With GGA-PBEsol, we obtain for tetragonal Mg1 O3 Zn2 (I4/mmm) (-2.25% uniaxial deformation along [001]) a volume of 9.5 Å³ per atom. With PBE+D3(BJ)+SOC, we obtain for cubic perovskite barium metastannate a volume of 14.6 Å³ per atom. Experiment gives BaSnO3 (Pm-3m) a volume of 13.87 Å³/atom (diffraction). Calculations on rhombohedral C1 N1 Na1 O1 (R3m) (at p = 5 GPa) with PET-MAD-S 1.6 (machine-learned potential) yield a volume of 12.1 Å³ per atom. Measurements on C1 N1 Na1 O1 (R3m) at ambient pressure find a volume of 13.93 Å³/atom (diffraction). With rigid-ion Morse (force field), we obtain for ilmenite-type MgGeO3 (R-3) (at 4 GPa) a volume of 9.7 Å³ per atom. Experimentally, MgGeO3 (R-3) at ambient pressure has a volume of 9.67 Å³/atom (diffraction). Calculations on tetragonal B1 C3 Lu3 (P4/mmm) with r²SCAN+rVV10 yield a volume of 13.7 Å³ per atom. Calculations on B2AsSb (R3m) (+1.5% uniaxial strain along [0001]) with GGA-PBEsol yield a volume of 15.9 Å³ per atom. Calculations on trigonal ordered ZnS0.5Se0.5 (P3m1) (ε_biax = +1.6% in the (0001) plane) with GGA-PBE yield a volume of 22.3 Å³ per atom. Calculations on rhombohedral thallium bismuth ditelluride (TlBiTe2) (R-3m) with LDA yield a volume of 32.3 Å³ per atom. With r²SCAN, we obtain for Gd2ZrC2Cl (P-3m1) a volume of 17.5 Å³ per atom. With PBE+rVV10L, we obtain for rock-salt calcium monotelluride (Fm-3m) (ε_biax = -3% in the (111) plane) a volume of 30.9 Å³ per atom. Experimentally, unstrained CaTe (Fm-3m) has a volume of 31.93 Å³/atom (diffraction). Calculations on tetragonal Fe3 Ir1 Si4 Y4 (P-4m2) with r²SCAN yield a volume of 18.3 Å³ per atom. Calculations on Li2MoO4 (P63) with GGA-PBE yield a volume of 18.1 Å³ per atom. In experiments on Li2MoO4 (R-3), the volume is 13.49 Å³/atom (150 K, diffraction). Calculations on trigonal Al1 C1 O1 W1 (P3m1) with r²SCAN yield a volume of 11.6 Å³ per atom. Calculations on KLiTe (P4/nmm) with LDA yield a volume of 27.4 Å³ per atom. Experimentally, KLiTe (P4/nmm) has a volume of 30.12 Å³/atom (diffraction). With LDA, we obtain for B3 beryllium selenide a volume of 16.4 Å³ per atom. With r²SCAN+rVV10, we obtain for tetragonal Cs2 F4 Pd1 (P4/mmm) a volume of 23.7 Å³ per atom. With r²SCAN, we obtain for double perovskite lanthanum cobalt manganese oxide (P21/c) a volume of 11.7 Å³ per atom. Calculations on AgPdF3 (I4/mcm) with r²SCAN yield a volume of 14.1 Å³ per atom. With r²SCAN+D3(BJ), we obtain for aluminium arsenide (AlAs) (ε_biax = +1.5% in the (110) plane) a volume of 23.0 Å³ per atom. In the lab, unstrained AlAs (F-43m) shows a volume of 22.67 Å³/atom (diffraction). With PET-OMat-S+D3(BJ) (machine-learned potential), we obtain for rhombohedral As1 I1 Sr2 (R-3m) a volume of 34.9 Å³ per atom. With r²SCAN+rVV10, we obtain for monoclinic LiOH·H2O (Pm) a volume of 7.4 Å³ per atom. As measured, LiH3O2 (C2/m) has a volume of 7.59 Å³/atom (diffraction). With PET-OMAD-S (machine-learned potential), we obtain for GaAlP2 (P3m1) a volume of 20.3 Å³ per atom. With r²SCAN, we obtain for tetragonal Ca1 K1 P1 (P4/nmm) a volume of 31.3 Å³ per atom. With GGA-PBE, we obtain for tetragonal As2 La4 Sr1 Te1 (I4/mcm) a volume of 30.4 Å³ per atom.